Computed values

Compound	Space group	Theory	Remark	Average volume per atom [Å^3/atom]	measured
C14H11N2O11Tb	P-1	r²SCAN+rVV10	-	9.7	-
half-Heusler RuTaSb	-	HSE06	-	19.2	-
Co7Mo	P-6m2	HSE06	doubtful	12.4	-
Ta6U2O19	Cmcm	r²SCAN+U	-	12.8	Ta6U2O19 (P63/mcm): volume 12.51 Å³/atom (diffraction)
Pd3BaGe	I4mm	r2SCAN	-	20.7	-
Bi4AgPd3Sr2	P-4m2	SevenNet-0 (machine-learned potential)	-	27.0	-
WMnO4	P2/c	r²SCAN+U	-	11.6	volume 11.58 Å³/atom (diffraction)
Al3NiRhPt	Cmmm	PET-OMAD-S (machine-learned potential)	-	13.1	-
Ti2Nb7WSe16	P-6m2	r²SCAN+rVV10	-	20.7	-
In4CuSb4S	R3m	HSE06	-	31.6	-
RuV7	I4/mmm	r2SCAN	-	13.2	-
Co2Ac3LiO9	P-3m1	r²SCAN+U	-	11.7	-